DFT results

We ran PET-OMAD-S (machine-learned potential) on Ga5P2As2Sb (space group Imm2) and found that its Debye temperature from elastic wave velocities is 318.7 K.

When the neutral O interstitial in Nb₂Cr (space group I4/mmm) (27-atom cell, Nb-rich) is calculated with r2SCAN, the formation energy E_f is -2.3 eV.

When AuP₂O₆ (space group C2/c) is calculated with r2SCAN, the spacing between the uppermost valence band and the next one of like spin is 1.22 eV.

We ran PBEsol on RbKTl₂S₂ (space group Pm) and found that its static k value is 10.

We ran r2SCAN+U on NaLiUI₆ (space group P3̄1c) and found that its E_above_hull is 19 meV atom⁻¹ and its mass per unit volume is 4.75 g cm⁻³.

When Li5Sc2TaSb16O32 (space group C222) is calculated with r2SCAN+rVV10, the average volume per atom is 15 A^3/atom.

We ran HSE06 on Y₄Ir₃Pd (space group P4/mmm) and found that its average volume per atom is 20 A^3/atom.

When NpPS (space group Cm) is calculated with r2SCAN, the saturation magnetisation μ_0M_s is 0.003 T and the spin polarization of the density of states at the Fermi level is -9 %.

We ran r2SCAN with HSE06 band edges on a Tm-for-Zn substitution in ZnWO₃F₂ (space group Cmcm) (remark: further charges may be stable) and found that its emission linewidth at 300 K for hole capture by the 0 charge state is 0.72 eV.

When glassy (TiO₂)₀.₈(ZnO)₀.₂ is calculated with r2SCAN+rVV10 (remark: a learned potential made the glass), the mass density ρm is 4.197 g cm⁻³, the Young's modulus of elasticity is 112.429 GPa, the mean coordination of the cations is 5.389, the average bond distance is 1.946 angstrom and the formation energy per atom (E_form) is -3.057 eV atom⁻¹.

We ran PBEsol0 on Be₄Zn₂Se₅Te (space group P3m1) and found that its calculated Eg is 3.5 eV.

When Ca₃Ti₂O₇ (space group Cmcm) is calculated with r2SCAN shifted to the HSE06 gap, the real part of the refractive index for E ∥ a at 589 nm is 2.21, the real part of the refractive index for E ∥ b at 589 nm is 2.19 and the nc(589 nm) is 2.16. In experiments on Ca3Ti2O7 (Cmc21), the refractive index is 2.22 (at 589 nm, in the basal plane) and the refractive index is 2.16 (at 589 nm, along c).

When KZn₄P₂As (space group P4/mmm) is calculated with MACE-MPA-0+D3(BJ) (machine-learned potential), the E_form is -0.2 eV atom⁻¹.

We ran r2SCAN+rVV10 on amorphous Hf88Zr12 oxide (remark: a learned potential made the glass) and found that its Cahill-Pohl minimum thermal conductivity at 300 K is 0.93 W/m·K, its high-temperature amorphous limit of thermal conductivity (Cahill–Pohl) is 1.0 W/m·K, its longitudinal speed of sound is 4.85 km s⁻¹ and its transverse sound speed cT is 2.51 km s⁻¹.

When Li₂NiO₃ (space group C2/m) is calculated with r2SCAN+U, the E_form is -1.6 eV atom⁻¹.

When Li₃Ni₄SbO₈ (space group I4/mmm) is calculated with HSE06, the calculated Eg is 3.9 eV.

We ran r2SCAN+rVV10 on AuSn₅Se₄ (space group I4/mmm) and found that its plasma frequency is 4.31 eV, its root-mean-square Fermi velocity is 9.30 ×10⁵ m/s, its interconnect figure of merit ρλ is 26.2 ×10⁻¹⁶ Ω m², its smallest principal plasma frequency is 4.12 eV, its maximum plasma energy ħω_p is 4.65 eV and its resistivity × MFP along the best axis is 20.0 ×10⁻¹⁶ Ω m².

When Fm-3m CaO(100) on Ia-3d Y3Al5O12(110) is calculated with r2SCAN+rVV10 with HSE06 band edges, the VBO (film relative to the substrate) is 1.11 eV and the CBO (film relative to the substrate) is 0.177 eV.

We ran r2SCAN on Sc(SO4)Cl (space group P4/nmm) and found that its 3d orbital population per Sc atom (occupied states) is 1.2, its band center ε_3d − E_VBM of occupied Sc states is -3.04 eV, its 3p orbital population per S atom (occupied states) is 1.2, its band center ε_3p − E_VBM of occupied S states is -6.33 eV, its 3p orbital population per Cl atom (occupied states) is 5.5 and its band center ε_3p − E_VBM of occupied Cl states is -0.96 eV.

When BaCa2Sb2 (space group P-3m1) is calculated with r2SCAN, the hole eff. mass (directional harmonic avg.) is 0.574 m_0, the Hill shear modulus is 18.51 GPa, the Young's modulus (Voigt–Reuss–Hill average) is 46.53 GPa, the single-crystal elastic constant C11 is 56.69 GPa and the single-crystal elastic constant C12 is 24.94 GPa.

When WO₃ (space group P4̄2₁m) is calculated with PET-OMAD-S (machine-learned potential), the average volume per atom is 14 A^3/atom. Experiment gives WO3 (P21/c) a volume of 13.22 Å³/atom (diffraction).

We ran r2SCAN on NbCoSi (space group F4̄3m) (+1.5% uniaxial strain along [111]) and found that its E(ε) − E(0) is 2.798 meV atom⁻¹ and its uniaxial stress (tension positive) is 4.275 GPa.

When SrAg₂GaAl (space group P4/nmm) is calculated with r2SCAN, the CIELAB lightness L* is 90, the color coordinate a* is -3, the b* value is 6 and the chroma C* is 7.

We ran r2SCAN on KCd₂P₃O₁₀ (space group P2₁/m) and found that its mean Bader basin volume V_Bader of K is 19.6 Å^3, its mean Bader basin volume V_Bader of Cd is 14.4 Å^3, its mean Bader basin volume V_Bader of P is 2.9 Å^3 and its mean Bader basin volume V_Bader of O is 15.2 Å^3.

When LiRaP (space group Pnma) is calculated with r2SCAN+rVV10 shifted to the HSE06 gap, the refractive index in the long-wavelength limit is 2.77, the optical permittivity ε_opt is 7.68, the n(589 nm) is 3.65, the birefringence Δn at long wavelengths is 0.165, the birefringence at 589 nm is 0.527 and the absorption threshold for vertical transitions at α = 1 μm⁻¹ is 1.79 eV.

We ran r2SCAN on CaPd2Si2 (space group I4/mmm) and found that its G is 46.6 GPa, its Young's modulus of elasticity is 123 GPa, its ν is 0.32, its mass per unit volume is 5.91 g cm⁻³, its modulus of hydrostatic compression is 114 GPa and its universal anisotropy index A^U is 0.26.

We ran r2SCAN on Nb₂Cr₃Ir (space group P6₃/mmc) and found that its orbital-resolved DOS at EF for Nb 4d (eV⁻¹ per Nb atom) is 0.97, its orbital-resolved DOS at EF for Cr 3d (eV⁻¹ per Cr atom) is 0.72 and its orbital-resolved DOS at EF for Ir 5d (eV⁻¹ per Ir atom) is 0.42.

We ran r2SCAN on CoAl₁₂ (space group Im3̄) and found that its principal EFG component Vzz at the Co site is 0.00 ×10²¹ V/m², its principal EFG component Vzz at the Al site is 0.70 ×10²¹ V/m², its η of the EFG at Al is 0.16, its magnitude of the Al quadrupole coupling constant is 2.49 MHz and its highest Al NQR frequency is 0.742 MHz.

We ran HSE06 on a randomly mixed alloy of YNiSb₀.₇₄₃Bi₀.₂₅₇ (space group F4̄3m) and found that its calculated Eg is 0.4 eV.

When Bi(0001) on ZrO2(100) (polar orthorhombic hafnia structure) is calculated with r2SCAN+rVV10 (remark: this method failed a lab check: a work of adhesion's change between two substrates), the ideal work of separation (W_sep) is 0.40 J/m², the Wad (capped at 2γ_metal) is 0.40 J/m² and the θc is 74 °.

When Ag2NiCr2S6 (space group C2/m) is calculated with r2SCAN, the K0 is 49 GPa.

When Ba₄SiGe₃ (space group Cm) (-0.8% uniaxial strain along [010]) is calculated with r2SCAN, the lattice parameter a is 10.18 angstrom, the lattice parameter b is 8.480 angstrom, the c is 6.550 angstrom, the mass per unit volume is 5.072 g cm⁻³, the avg. NN distance rNN is 3.001 angstrom and the shortest Ge nearest-neighbour distance is 2.555 angstrom.